DFT results

- CaMg3Co2H12 in P-4m2, wavelength: 555, thickness: 200: r2SCAN yellowness b* 30, chroma C* 39, share of sunlight that a flat surface absorbs 65 %, transmittance of daylight through a film 200 nm thick 3 %, width of the hyperbolic range of photon energy 0.00 eV, contrast of the reflectance between polarisations at 555 nm 5 points
- Y2SnTe4 in C2/m, at 300 K: r2SCAN+rVV10 lattice thermal conductivity within one 100 nm grain (a) 0.74 W/(m K), lattice thermal conductivity within one 100 nm grain (b) 1.1 W/(m K), lattice thermal conductivity within one 100 nm grain (c) 0.71 W/(m K)
- monoclinic NaMoO₃F in P2₁/m, #11: r2SCAN r2SCAN gap without the coupling 3.66 eV
- LaFeCN in P4/nmm: r2SCAN bulk modulus 164 GPa
- HfSnO4 in Cmmm, temperature: 300, grain: 20, mass of: Sn, mass: 178.5: Boltzmann equation in PET-MAD, on a structure that the potential relaxed and DFT didn't, with Sn's mass set to 178.5 mean lattice thermal conductivity in grains of 20 nm at 300 K by the Boltzmann equation in a learned potential, with one element's mass changed 9.78 W/(m K)
- monoclinic Li₃SmTb₂S₆ in C2/m, #12: HSE06 (remark: 4f levels left out) computed band gap 2.8 eV
- trigonal TaVN in P3̄m1, #164: PBEsol lowest optical phonon at the zone centre (negative if imaginary) 74.72 cm⁻¹, resistivity from phonons at 300 K (in the basal plane) 21.33 μΩ cm, resistivity from phonons at 300 K (along c) 20.74 μΩ cm, electron-phonon coupling constant λ 0.464, electrons' mean free path at 300 K 5.166 nm
- orthorhombic MgHf₃Zn₄ in Pmmm, #47: r2SCAN elastic constant (C44) 22.0 GPa, elastic constant (C55) 53.7 GPa, elastic constant (C66) 88.6 GPa
- tetragonal BaFBr in P4/nmm, #129, at the lattice parameters of SrFBr: vdW-DF-C09 computed smallest direct gap 4.568 eV [experimental value: unstrained BaFBr (P4/nmm): optical gap 7.6 eV (excitation spectrum threshold)]
- monoclinic CaGeCl₄ in C2/m, #12: LDA volume 24 Å³ per atom
- CrH2C4PO4 in Cmce: r2SCAN+rVV10 energy above hull 687 meV/atom, cohesive energy 5.12 eV/atom, density 2.01 g/cm³
- orthorhombic SrCaPt₁₀ in Pmmm, #47: r2SCAN field gradient Vzz (Sr) 6.83 ×10²¹ V/m², field gradient's asymmetry (Sr) 0.00, quadrupole coupling size (Sr) 50.4 MHz, highest NQR line (Sr) 8.40 MHz, field gradient Vzz (Ca) 3.27 ×10²¹ V/m², field gradient's asymmetry (Ca) 0.03
- PbSnSeS in Pmm2, +2% biaxial strain in the (100) plane: r2SCAN volume 28 Å³ per atom
- tetragonal LaIr₂P₂ in P4/nmm, #129: r2SCAN states at the Fermi level per eV per atom of its element (La 5d) 0.45, states at the Fermi level per eV per atom of its element (La 4f) 0.096, states at the Fermi level per eV per atom of its element (Ir 5d) 0.31, states at the Fermi level per eV per atom of its element (P 3p) 0.22
- tetragonal LaCu₈Zn₄ in I4/mmm, #139: r2SCAN states at the Fermi level per eV per atom of its element (La 5d) 1.40, states at the Fermi level per eV per atom of its element (La 4f) 0.077, states at the Fermi level per eV per atom of its element (Cu 3d) 0.11, states at the Fermi level per eV per atom of its element (Zn 3d) 0.012
- Pmc2₁ AlGaN₂ (100) [wurtzite (11-20)]/P4₂/nmc HfO₂ (100) interface: r2SCAN+rVV10 with HSE06 band edges valence offset (film less substrate) 1.62 eV, conduction offset (film less substrate) -0.295 eV
- trigonal Mo₃VSe₃Te₅ in P3m1, #156: r2SCAN+rVV10 net magnetic moment 0.1 μB per atom
- tetragonal CaPt₇Sb₂P₂ in I4/mmm, #139: r2SCAN states at the Fermi level per eV per atom of its element (Ca 3d) 0.34, states at the Fermi level per eV per atom of its element (Pt 5d) 0.26, states at the Fermi level per eV per atom of its element (Sb 5s) 0.078, states at the Fermi level per eV per atom of its element (Sb 5p) 0.46, states at the Fermi level per eV per atom of its element (P 3p) 0.46
- triclinic Co₃PaO₆ in P1̄, #2: r2SCAN+U net spin moment (with spin-orbit coupling) 3.99 μB per formula unit
- tetragonal Pb₄HgS₃Se₂ in I4mm, #107: PET-OMat-S (machine-learned potential) shear modulus (Hill average) 19.68 GPa, Young's modulus (Hill average) 50.00 GPa, elastic constant C11 80.56 GPa, elastic constant C12 45.97 GPa, elastic constant C13 18.09 GPa, elastic constant C33 38.43 GPa
- cubic LaYAgSn in F4̄3m, #216: r2SCAN magnetisation 0.10 T, spin polarisation at Fermi level 16 %
- WMo5N3 in P3m1: PBEsol volume 12 Å³ per atom
- orthorhombic C₂H₆S₂ in P2₁2₁2₁, #19: r2SCAN+D3(BJ)-ATM hole mass (harmonic mean over directions) 3.668 m_e
- cubic Ba₂LuNbO₆ in Fm3̄m, #225: r2SCAN bulk over shear modulus 1.64, longitudinal sound speed 6.23 km/s, transverse sound speed 3.61 km/s, mean sound speed 4.01 km/s, Debye temperature 487 K, minimum lattice thermal conductivity 1.2 W/(m K)